DFT results

| formula | symmetry | system | method | share of the lattice thermal conductivity that is tunnelling between modes at 300 K by the Boltzmann equation in a learned potential [%] | share of the heat-carrying phonons' scattering that is by four-phonon collisions at 300 K by the Boltzmann equation in a learned potential [%] | free path beyond which half of the heat is carried at 300 K by the Boltzmann equation in a learned potential [nm] | lattice thermal conductivity along a at 300 K by the Boltzmann equation in a learned potential [W/(m K)] | lattice thermal conductivity along b at 300 K by the Boltzmann equation in a learned potential [W/(m K)] | lattice thermal conductivity along c at 300 K by the Boltzmann equation in a learned potential [W/(m K)] | measured |
|---|---|---|---|---|---|---|---|---|---|---|
| V3In2Ag3O12 | Ia-3d | temperature: 300 | Boltzmann equation in PET-MAD, on a structure that the potential relaxed and DFT didn't | 54.66 | 19.4 | 10.2 | 1.19 | 1.19 | 1.19 | - |
| SnZnP2 | I-42d | temperature: 300 | Boltzmann equation in PET-MAD, on a structure that the potential relaxed and DFT didn't | 0.56 | 14.0 | 350.8 | 35.38 | 35.38 | 34.93 | thermal conductivity = 4.2 W/(m K) (polycrystal, 300 K, flash thermal diffusivity) |
| MgTe | F-43m | temperature: 300 | Boltzmann equation in PET-MAD, on a structure that the potential relaxed and DFT didn't | 1.05 | 19.4 | 163.9 | 17.16 | 17.16 | 17.16 | - |
| Bi2CdYBaLi5Sb2 | P3m1 | temperature: 300 | Boltzmann equation in PET-MAD, on a structure that the potential relaxed and DFT didn't | 17.22 | 13.3 | 15.5 | 0.99 | 0.99 | 0.63 | - |